DFT results

Calculations on CuCoP2O7 (P1) with r2SCAN+U yield a shear modulus μ of 38.0 GPa, a Young's modulus of 101 GPa, a Poisson's coefficient ν of 0.33, a mass density of 4.08 g/cm³, a bulk modulus of 68.4 GPa and an elastic anisotropy (universal index) of 5.9. With r2SCAN meta-GGA, we obtain for Cs3RbAu2P2 (Pm) (-1.5% (001) biaxial strain) a lowest optical phonon frequency at Γ (imaginary shown as negative) of 35.39 cm⁻¹. With PET-OMAD-S (machine-learned potential), we obtain for Zr5MoRh4(110) surface (P4/mmm) (9.3 Å thick film) a γ_surf of 1.69 J/m². With HSE06 hybrid DFT, we obtain for Sr6AsN2I3 (C2/m) a calculated bandgap of 2.56 eV. With r2SCAN+rVV10, we obtain for amorphous Sb40P9Se51 (remark: a learned potential made the glass; this method failed its lab check; its conductivities tend to be low) a κAF(600 K) of 0.177 W m⁻¹ K⁻¹. With r2SCAN meta-GGA, we obtain for Sr3Ir2O7 (I4/mmm) a calculated bandgap of 0.00 eV. In the lab, Sr3Ir2O7 (I4/mmm) shows a band gap of 0.13 eV (single crystal, scanning tunnelling spectroscopy). Calculations on Ac3PN5 (I4/mcm) with r2SCAN meta-GGA yield a DOS at the Fermi level of 0.30 per eV per atom. With r2SCAN meta-GGA, we obtain for BaSr2FeSn2O9 (P-3m1) a V/N of 13.0 Å3/atom. Calculations on electrons in TiAs2O7 (C2/c) with HSE06 with spin–orbit coupling yield a maximum power factor divided by relaxation time at 300 K of 11 ×10¹⁰ W/(m K² s), a maximum power factor divided by relaxation time at 600 K of 21 ×10¹⁰ W/(m K² s) and a maximum power factor divided by relaxation time at 900 K of 24 ×10¹⁰ W/(m K² s). With r2SCAN meta-GGA, we obtain for HfCoNi (Imma) a compression modulus of 182 GPa. With MS0, we obtain for Cs2NaVI6 (P-3m1) a spin polarization near EF of 99.97 % and a maximum spin magnetic moment on a single atom of 2.016 μB. With r2SCAN meta-GGA, we obtain for CaLa5In3 (P-62m) a Js of 0.077 T and a Fermi-level spin polarization of 45 %. Calculations on Cs2Pd2USe4 (C2/m) with r2SCAN+rVV10 yield a DOS at the Fermi level of 0.63 per eV per atom. Calculations on Sr2Zn4GaSn3 (P-4m2) with r2SCAN meta-GGA yield a formation energy of -0.41 eV/atom. Calculations on Zr2Si (P4/nmm) with r2SCAN meta-GGA yield a mass density of 5.936 g/cm³, a ⟨dNN⟩ of 2.782 Å, an a-axis lattice constant of 3.923 Å, a unit-cell parameter c of 7.654 Å and a mean bond length between the Si site and its 9 nearest neighbours of 2.854 Å. Experimentally, Zr2Si (tetragonal, I4/mcm) has a density of 5.99 g/cm³ (theoretical density). With r2SCAN+rVV10, we obtain for InGeSiP (Pmm2) a static dielectric constant of 13.4.